Simulation summary

Experimentally, LaCrO3 (Pnma) has a formation enthalpy of -1536 kJ/mol (298.15 K, from solid-state cell emf measured at 875-1175 K). When LaCrO3 (lanthanum chromium oxide) (R-3c, rhombohedral) is calculated with HSE (remark: not the ground state), the formation energy is -3.04 eV per atom.
When NiPdV2O8 (nickel palladium vanadium oxide) (P-3m1, trigonal) is calculated with r2SCAN+U, the field gradient Vzz (Ni) is 0.27 ×10²¹ V/m², the field gradient's asymmetry (Ni) is 0.00, the quadrupole coupling size (Ni) is 1.06 MHz, the highest NQR line (Ni) is 0.531 MHz, the field gradient Vzz (V) is 2.28 ×10²¹ V/m² and the field gradient's asymmetry (V) is 0.00.
We ran r²SCAN on the V-Ru-Ir compound V4Ru3Ir (Pmmm, orthorhombic) and found that its magnetisation is 0.45 T and its spin polarisation at Fermi level is 77 %.
We ran r²SCAN on MnPdRhO6 (P-31c) and found that its field gradient Vzz (O) is -12.1 ×10²¹ V/m², its field gradient's asymmetry (O) is 0.45, its quadrupole coupling size (O) is 7.50 MHz and its highest NQR line (O) is 2.17 MHz.
When the (10-10) surface of Y3InN2 (P63/mmc) is calculated with r²SCAN, the work function is 2.90 eV.
We ran r²SCAN on the Zr-V-Ga compound ZrV6Ga6 (Immm, orthorhombic) and found that its shear modulus is 67.6 GPa, its Young's modulus is 169 GPa, its Poisson ratio is 0.25, its density is 6.68 g/cm³, its hydrostatic bulk modulus is 114 GPa and its universal anisotropy index is 0.29.
We ran r²SCAN on Sc6Mg3O (scandium magnesium oxide) (R-3m, rhombohedral) and found that its net magnetic moment is 0.44 μB per atom.
When Ba3NbAs3O (Pnma) is calculated with r2SCAN+rVV10, the energy above hull is 0.0 meV/atom, the cohesive energy is 4.88 eV/atom and the density is 4.89 g/cm³.
We ran r2SCAN+U on CaFeLaO6Sb (P1, triclinic) and found that its energy above hull is 21 meV/atom, its density is 5.94 g/cm³ and its formation energy with spin-orbit coupling is -2.617 eV/atom.
We ran r²SCAN on the Sc-Pd-In compound Sc6PdIn5 (Cmmm, orthorhombic) and found that its largest spin moment within a sphere is 0.26 μB.
We ran r2SCAN+SOC on C17H12BrClN2O (P-1) and found that its valence spin splitting is 0.00 meV, its valence spin splitting coefficient α is 0.00 eV Å, its conduction spin splitting is 0.00 meV and its conduction spin splitting coefficient α is 0.00 eV Å.
When CuAu-ordered In0.5Ga0.5P (P-4m2, tetragonal) is calculated with r2SCAN+SOC, the undoped conductivity over relaxation time (900 K) is 0.0013 ×10¹⁸ per Ω m s.
We ran r2SCAN+rVV10 on K2PdBr4Cl2 (C2/m) and found that its electrons per atom (filled shells, Cl 3p) is 5.5 and its band centre from the valence band top (filled shells, Cl 3p) is -2.03 eV.
When HfTi2 (P6/mmm) is calculated with r²SCAN, the nearest neighbours (Ti–Ti) is 2.74 Å and the nearest neighbours (Hf–Hf) is 2.95 Å.
We ran r2SCAN+D3(BJ) on Mo2S7SeW2 (P3m1, trigonal) (+1.5% biaxial strain in the (0001) plane) and found that its calculated band gap is 0.45 eV.
We ran r²SCAN on the Ta-Nb-Rh compound Ta2Nb8Rh (C2/m, monoclinic) and found that its permittivity at 633 nm (ε1) is -11 and its permittivity at 633 nm (ε2) is 24.
When AsBr2La3S5 (Cc, monoclinic) is calculated with r2SCAN+rVV10, the electrons per atom (filled shells, S 3p) is 4.6, the band centre from the valence band top (filled shells, S 3p) is -1.87 eV, the electrons per atom (filled shells, Br 4p) is 5.4 and the band centre from the valence band top (filled shells, Br 4p) is -2.26 eV.
When AcO8PaSi2 (I-4m2, tetragonal) is calculated with r²SCAN, the distance to the next valence band is 0.00 eV.
When the V-Mn-Ru-Pt compound VMnRuPt (Pmmm, orthorhombic) is calculated with r²SCAN, the states at the Fermi level per eV per atom of its element (V 3d) is 1.26, the states at the Fermi level per eV per atom of its element (Mn 3d) is 0.84, the states at the Fermi level per eV per atom of its element (Ru 4d) is 1.10 and the states at the Fermi level per eV per atom of its element (Pt 5d) is 0.56.
When LaNiAl3 (I4mm) is calculated with optB88-vdW, the calculated band gap is 0.00 eV.
When Sc2Ir2B (scandium iridium boride) (Imma, orthorhombic) is calculated with r²SCAN (remark: the magnetic order is undecided), the largest atomic moment is 0.19 μB, the magnetisation is 0.01 T, the size of the spin polarisation at Fermi level is 7 % and the lead of parallel spins over the best other order is 0.0 meV per magnetic atom.
We ran r²SCAN on the Sc-Rh-In-Ga compound ScRhIn4Ga (P4/mmm, tetragonal) and found that its bulk modulus is 85 GPa.
We ran r²SCAN on the La-Ni-Zn compound La3Ni2Zn2 (C2/m, monoclinic) and found that its unscreened plasma energy of free electrons is 3.14 eV, its least unscreened plasma energy over polarisations is 2.83 eV, its lowest plasmon is 11.71 eV, its plasmonic quality −ε1/ε2 at 633 nm is 0.36, its sunlight absorbed by an opaque piece is 38 % and its daylight through a 10 nm film is 27 %.
When Sr2PtZnN (strontium platinum zinc nitride) (P21/m, monoclinic) is calculated with r²SCAN, the formation energy is -0.71 eV per atom.